Computed values

alpha-NdB₃O₆, Be atom occupying a B lattice site (Be_B), site 4e at 0 0.78 0.25, in the growth that favours it most / r²SCAN with HSE06 band edges (remark: further charges may be stable) / E_f(q = 0, E_F = E_VBM) 1.46 eV / E_f(q = -1, E_F = E_VBM) 2.79 eV
VRbCl₃ in P6₃/mmc, no. 194 / HSE06 (remark: not the ground state) / volume per atom 27 Å³/atom; vs measured: volume 25.77 Å³/atom (diffraction)
CuNi₂Si in Fm3̄m, no. 225 / r²SCAN (remark: metallic, and in good metals electrons carry most of the heat) / ratio of bulk modulus to shear modulus 5.59 / speed of longitudinal sound waves 5.78 km s⁻¹ / transverse wave speed c_T 2.20 km s⁻¹ / Debye velocity 2.49 km s⁻¹ / Debye temperature 336 K / minimum phonon thermal conductivity 1.2 W/m·K
Ca5Ga3 in I4/mcm / r²SCAN / mean phonon frequency ⟨ω⟩ for Ca atoms 137 cm^-1 / mean phonon frequency ⟨ω⟩ for Ga atoms 109 cm^-1
C₁₁H₁₅AuCl₂N₂O₂ in P1, no. 1 / r²SCAN+D3(BJ) / formation energy per atom -0.3 eV/atom
KCdNpBr6 in P-31c / r²SCAN+U / average volume of potassium atoms by Bader partitioning 23.3 Å3 / average volume of cadmium atoms by Bader partitioning 17.2 Å3 / average volume of neptunium atoms by Bader partitioning 22.4 Å3 / average volume of bromine atoms by Bader partitioning 43.0 Å3
InZnTiHf in P4mm, no. 99, +1.2% biaxial strain in the (001) plane / LDA / volume per atom 17 Å³/atom
SiTeS glass (atomic ratio Si:Te:S = 46:31:23) / r²SCAN+rVV10 (remark: a learned potential made the glass; this method failed its lab check; its conductivities tend to be low) / AF thermal conductivity at 300 K 0.174 W/m·K / heat diffusivity at 300 K 0.142 mm²/s
PbHgEu in P6₃mc, no. 186 / r²SCAN / volume per atom 29 Å³/atom
PdMg₄La in Pmma, no. 51 / r²SCAN / unscreened free-electron (Drude) plasma energy 3.30 eV / minimum unscreened plasma energy over polarizations 2.70 eV / lowest plasmon frequency 10.57 eV / plasmonic FOM (−Re ε/Im ε) at 633 nm 0.72 / solar absorptivity of the opaque material 33 % / light transmittance τ_v of a 10 nm layer 29 %
Co₃Ta₄ in P6/mmm, no. 191 / PBEsol / volume per atom 14 Å³/atom
KCoOsP2 in I-4m2 / r²SCAN / volume per atom 19 Å³/atom
ZnP in Pbca, no. 61 / r²SCAN with spin–orbit coupling (remark: The undoped crystal's own electrons and holes change the coefficient by 10 μV/K or more up to 10¹⁸ per cm³ at 900 K, and the second set's often at heavier doping and lower temperature too. Those values hang on the gap, and on giving electrons and holes the same relaxation time. r2SCAN usually makes a gap too narrow. HSE06 gives these bands a gap of 1.41 eV) / ratio of a-axis electrical conductivity to relaxation time at 600 K without doping 0.00037 ×10¹⁸ per Ω m s / ratio of a-axis electrical conductivity to relaxation time at 900 K without doping 0.020 ×10¹⁸ per Ω m s / intrinsic electrical conductivity in the b direction divided by the relaxation time at 600 K 0.00036 ×10¹⁸ per Ω m s / intrinsic electrical conductivity in the b direction divided by the relaxation time at 900 K 0.021 ×10¹⁸ per Ω m s / undoped conductivity σ along lattice vector c divided by scattering time τ at 600 K 0.00046 ×10¹⁸ per Ω m s / undoped conductivity σ along lattice vector c divided by scattering time τ at 900 K 0.024 ×10¹⁸ per Ω m s
PtCePO in P4/nmm, no. 129 / SCAN+rVV10 / volume per atom 16 Å³/atom
Sc₂C in P3̄m1, no. 164 / HSEsol / calculated energy band gap 0.0 eV
TlY₂CsS₄ in P6̄m2, no. 187 / PBEsol / bulk modulus 48 GPa
GaRh₂Sr₂ in C2/c, no. 15 / r²SCAN / partial DOS of Sr 4d states at E_F per eV and Sr atom 0.21 / partial DOS of Rh 4d states at E_F per eV and Rh atom 0.36 / partial DOS of Ga 4s states at E_F per eV and Ga atom 0.064 / partial DOS of Ga 4p states at E_F per eV and Ga atom 0.38
Zn₉Ni₆LaCa₂ in P6/mmm, no. 191 / r²SCAN / interband imaginary permittivity ε″ at 3 eV 12 / interband imaginary permittivity ε″ at 5 eV 5.5
C₃₄H₄₄ in P1̄, no. 2 / HSE06+D3 / calculated E_g^dir 2.186 eV
YLa₂Si₂(1 1 0) slab in P4/mbm, no. 127, top layer 2 Y, then La and, on the other side, top layer La, then Si / r²SCAN / mean specific surface energy 1.24 J/m² / half the trace of the mean surface stress tensor (tensile positive) 1.2 N/m
PtSe₂ in R3̄m, no. 166 / r²SCAN and r²SCAN+rVV10 / static ε_r 19
C15 Ni₂Ca(3 1 1) slab / r²SCAN / E_surf 1.2 J/m²
C₁₆H₈Cl₂Cu₂N₄O₂ in P1̄, no. 2, holes / HSE06 with spin–orbit coupling (remark: The holes are so heavy that they may hop rather than move in bands, which the calculation assumes) / maximum PF/τ at 300 K 6.0 ×10¹⁰ W/(m K² s) / maximum PF/τ at 600 K 12 ×10¹⁰ W/(m K² s) / maximum PF/τ at 900 K 15 ×10¹⁰ W/(m K² s)
Cd₂TlLiBr₆ in C2/c, no. 15 / r²SCAN+rVV10 / occupied Br 4p band centre relative to the VBM -1.92 eV